{"formula": "YFeIrSi2", "sg": "I-4m2", "case": "+2% biaxial strain in the (001) plane", "xc": "optB86b-vdW", "calculated band gap [eV]": 0.00}
{"formula": "monoclinic HfO2", "experimental value": "band gap 5.9 eV", "xc": "EV93", "calculated band gap [eV]": 4.48}
{"formula": "TlAg2CuF8", "sg": "I-4", "xc": "HSE06", "calculated band gap [eV]": 1.09}
{"formula": "Ag3SeF", "sg": "P21/c", "xc": "HSE06", "calculated band gap [eV]": 0.73}
{"formula": "Ag2ZnRuO4", "sg": "P2/m", "xc": "r2SCAN", "calculated band gap [eV]": 0.52}
{"formula": "CrV2O6", "sg": "Pc", "xc": "HSE06", "calculated band gap [eV]": 2.00}
{"formula": "Tl2BaTe2", "sg": "R-3m", "xc": "HSE06", "calculated band gap [eV]": 1.85}
{"formula": "Fe2Co3Mn4", "sg": "C2/m", "xc": "HSE06", "calculated band gap [eV]": 0.00}